Simulation summary

Within BEEF-vdW, Pb2SnSe2Te [P3m1] is found to have a minimum optical phonon frequency ω_min at the Γ point (imaginary modes negative) of -26.42 cm^-1. chalcopyrite LiInSe2 [I-42d] was studied in DFT-PBEsol, where its minimum optical phonon frequency ω_min at the Γ point (imaginary modes negative) equals 57.69 cm^-1, its isotropic average of the lattice thermal conductivity tensor at 300 K equals 5.324 W m-1 K-1, its κ_lat ⊥ c at 300 K equals 4.806 W m-1 K-1, its κL,c(300 K) equals 6.361 W m-1 K-1 and its mean κ_lat of the monoisotopic crystal at T = 300 K equals 5.424 W m-1 K-1. Experiment gives LiInSe2 (Pna21) a thermal conductivity of 4.9 W/(m K) (295 K). Within PET-OMat-S (machine-learned potential), ZrPdGa [P63/mmc] is found to have a minimum optical phonon frequency ω_min at the Γ point (imaginary modes negative) of 76.56 cm^-1. Within DFT-PBEsol, GaAl3P2As2 [Pmm2] (under 3 GPa) is found to have a minimum optical phonon frequency ω_min at the Γ point (imaginary modes negative) of 72.48 cm^-1, an isotropic average of the lattice thermal conductivity tensor at 300 K of 31.18 W m-1 K-1 and a mean κ_lat of the monoisotopic crystal at T = 300 K of 31.46 W m-1 K-1. In2BiAs [I-42d] was studied in PET-OMAD-S (machine-learned potential), where its minimum optical phonon frequency ω_min at the Γ point (imaginary modes negative) equals 27.72 cm^-1, its isotropic average of the lattice thermal conductivity tensor at 300 K equals 3.245 W m-1 K-1, its κ_lat ⊥ c at 300 K equals 3.331 W m-1 K-1, its κL,c(300 K) equals 3.073 W m-1 K-1 and its mean κ_lat of the monoisotopic crystal at T = 300 K equals 3.246 W m-1 K-1. Within EAM (force field), Fe2Co7Pd3 [Cm] is found to have a minimum optical phonon frequency ω_min at the Γ point (imaginary modes negative) of 66.11 cm^-1. Within rev-vdW-DF2, TlCl2Br [Cm] is found to have a minimum optical phonon frequency ω_min at the Γ point (imaginary modes negative) of 29.85 cm^-1. NbNi4Al5 [P4/mmm] was studied in DFT-PBEsol, where its minimum optical phonon frequency ω_min at the Γ point (imaginary modes negative) equals 91.44 cm^-1, its basal-plane ρe-ph at 300 K equals 11.37 μΩ cm, its c-axis ρe-ph at 300 K equals 17.14 μΩ cm, its total EPC strength λ equals 0.267 and its average distance an electron travels between collisions at 300 K equals 11.02 nm.